{"compound": "NaSiC2", "space_group": "F-43m", "method": "GW (G₀W₀@r2SCAN)", "theoretical E_g [eV]": 1.9}
{"compound": "BaO8S2V", "space_group": "R-3, No. 148", "method": "HSE06", "theoretical E_g [eV]": 4.8}
{"compound": "Cl8Cu2NaTh", "space_group": "P-1, No. 2", "method": "r2SCAN+rVV10", "theoretical E_g [eV]": 0.5}
{"compound": "MgHgZn2S4", "space_group": "I-42m", "method": "GW (G₀W₀@HSE06)", "theoretical E_g [eV]": 3.3}
{"compound": "ILiPbSe", "space_group": "R3m, No. 160", "method": "HSE06", "theoretical E_g [eV]": 2.1}
{"compound": "AsW", "space_group": "I41md, No. 109", "system": "in the TaAs lattice", "method": "WC", "theoretical E_g [eV]": 0.0}
{"compound": "KCr3Se3", "space_group": "P63/m", "method": "HSE06", "theoretical E_g [eV]": 1.6}
{"compound": "2H-niobium disulfide", "system": "uniaxially strained by +1.5% along [1-100]", "method": "rev-vdW-DF2", "theoretical E_g [eV]": 0.0, "lab value": "unstrained NbS2 (P63/mmc): band gap 0 eV (a metal, no gap)"}
{"compound": "Co6Ir6MoNb3", "space_group": "Imm2, No. 44", "method": "r²SCAN", "theoretical E_g [eV]": 0.0}
{"compound": "Gd3RbK2S6", "space_group": "C2/m", "method": "B1WC", "theoretical E_g [eV]": 2.9}
{"compound": "ClGaI2", "space_group": "P-1, No. 2", "method": "HSE06", "theoretical E_g [eV]": 3.2}
{"compound": "AlBiSe", "space_group": "Pnma", "system": "on the lattice of AlBiTe", "method": "evGW0@PBEsol", "theoretical E_g [eV]": 1.7}
{"compound": "AuITe", "space_group": "P21/c, No. 14", "method": "OFR2", "theoretical E_g [eV]": 1.0, "lab value": "optical gap 0.9 eV (approximate value, spectral reflectance)"}
{"compound": "Ca2Al3Ga5", "space_group": "Amm2", "system": "+1% biaxial strain in the (010) plane", "method": "r²SCAN", "theoretical E_g [eV]": 0.0}
{"compound": "H8KLaN4", "space_group": "C2/c, No. 15", "method": "r²SCAN", "theoretical E_g [eV]": 3.1}
{"compound": "AlGaIn4N6", "space_group": "Pm, No. 6", "method": "optB88-vdW", "theoretical E_g [eV]": 0.3}
{"compound": "Sc4SbTe3", "space_group": "Cmmm", "method": "r2SCAN+rVV10", "theoretical E_g [eV]": 0.0}
{"compound": "IrMgP", "space_group": "Pnma, No. 62", "system": "(100) surface, t_film = 6.4 Å", "method": "HSE06", "theoretical E_g [eV]": 0.0}
{"compound": "Am3FeO6", "space_group": "Cmc21, No. 36", "method": "HSE06", "theoretical E_g [eV]": 2.2}
{"compound": "β-cadmium orthotellurate", "method": "HSE06", "theoretical E_g [eV]": 2.4}
{"compound": "F7LaV", "space_group": "P21/c, No. 14", "method": "r2SCAN+U+rVV10", "theoretical E_g [eV]": 1.4}
{"compound": "Mg3Se4Sn", "space_group": "I-42m, No. 121", "system": "(100) surface, t_film = 6.1 Å", "method": "r2SCAN+D3(BJ)", "theoretical E_g [eV]": 1.3}
{"compound": "Br6PbRb2Sr", "space_group": "P21/c, No. 14", "method": "r2SCAN+rVV10", "theoretical E_g [eV]": 4.3}
{"compound": "BaO8Te3", "space_group": "C2/c, No. 15", "method": "HSE06", "theoretical E_g [eV]": 4.1}
{"compound": "zirconia (ZrO2)", "space_group": "P42/nmc, No. 137", "system": "uniaxially strained by -1% along [001]", "method": "PBEsol", "theoretical E_g [eV]": 3.9, "lab value": "unstrained ZrO2 (tetragonal, P42/nmc): band gap 5.8 eV"}
{"compound": "chromium antimony trisulfide (CrSbS3)", "space_group": "Pnma, No. 62", "method": "r2SCAN+rVV10", "theoretical E_g [eV]": 1.1, "lab value": "band gap 0.9 eV (resistivity against temperature)"}
{"compound": "BaCo2Cu", "space_group": "Cm, No. 8", "method": "HISS", "theoretical E_g [eV]": 0.0}
{"compound": "BiC4Li4", "space_group": "P3m1, No. 156", "method": "r²SCAN", "theoretical E_g [eV]": 0.0}
{"compound": "CuInMg2", "space_group": "I4/mmm, No. 139", "method": "r²SCAN", "theoretical E_g [eV]": 0.0}
{"compound": "Bi4Ce2Ni", "space_group": "P-4m2, No. 115", "method": "HSE06", "theoretical E_g [eV]": 0.0}
{"compound": "CaNbO6SrTi", "space_group": "F-43m, No. 216", "method": "HSE06", "theoretical E_g [eV]": 0.0}
{"compound": "MgScAlTiO6", "space_group": "R3", "method": "HSE06", "theoretical E_g [eV]": 5.3}